Calculated properties

Compound  Space group  System  Functional  Paramagnetic DMFT band gap [eV]  Correlation-induced mass enhancement calculated with DMFT  Sommerfeld parameter γ per f.u. in dynamical mean-field theory (DMFT) [mJ/(mol K²)]  Largest long-time local moment (z component, paramagnetic DMFT) [μ_B]  Largest equal-time local moment along one axis in DMFT [μ_B]  observed
cubic Laves phase YCo2  Fd-3m  double counting: fixed, bands: pbesol, kelvin: 600  PBEsol+DMFT at 600 K with a fixed double counting, paramagnetic  0.0  1.64  13.3  0.39  1.50  YCo2 (Fd-3m): band gap = 0 eV (a metal, no gap), Sommerfeld coefficient = 36.3 mJ/(mol K²)